Crystal; Space group; Case; expt.; Method; Atomic volume [A^3/atom]
cinnabar-type cadmium telluride; -; -0.5% uniaxial deformation along [1-100]; unstrained CdTe (F-43m): volume 34.01 Å³/atom (diffraction); DFT (LDA); 27.9
KVH2Cl8; No. 2; -; -; r²SCAN+rVV10; 23.9
Nb2WPt; No. 71; -; -; DFT-PBEsol; 16.5
RbIBr2 (rubidium dibromoiodide); No. 166; -; -; DFT-HSE06; 55.7
HfNb3Ti2N6; No. 156; -; -; PET-OMAD-S (machine-learned potential); 10.2
Nb2V3Ga; No. 194; -; -; DFT-r2SCAN; 15.0
Ta2WSnSe8; No. 156; -; -; rVV10; 23.5
Sc0.875Bi0.125VO4; I41/amd; random alloy; -; DFT-r2SCAN; 12.0
K2LiCrCl6; No. 164; -; -; r²SCAN+U+rVV10; 23.6
SmCuGa3; No. 107; -; volume 18.13 Å³/atom (293 K, diffraction); DFT-r2SCAN; 18.0
SnGe2Si2; No. 8; -; -; DFT-HSE06; 23.8
TaNb12Au3; No. 47; -; -; DFT-r2SCAN; 17.9
Mg2Cd2TeSe3; No. 8; -; -; DFT-HSE06; 29.2
BaPbF6 (barium hexafluoroplumbate); No. 166; -; volume 15.08 Å³/atom (diffraction); DFT-PBEsol; 15.7
MgHgTe2; No. 122; -; -; DFT-HSE06; 34.5
Sc5Ge3; No. 193; -; -; MACE-MPA-0 (a learned potential that was trained on PBE), at its own relaxed structure and not DFT's; 20.3
Nb3TeCl7; No. 164; -; -; r²SCAN+D3(BJ); 23.7
YMo2Fe5Co5; No. 2; -; -; DFT-r2SCAN; 13.3
Ca2TiVO6; No. 14; -; -; r²SCAN+U; 11.0
GeTi3O8; No. 10; -; -; rigid-ion Morse (force field); 10.2
Tm4OsTe3; I4/mmm; -; -; r²SCAN+rVV10; 27.7
Ca2Ti6O11N2; No. 8; -; -; DFT-r2SCAN; 12.2
Sc3Sb2O2; No. 12; -; -; DFT-r2SCAN; 19.5
post-perovskite magnesium metagermanate; No. 63; biaxial ε_∥ = +0.5%, (100) plane; unstrained MgGeO3 (C2/c): volume 10.88 Å³/atom (293 K, diffraction); TPSS; 9.5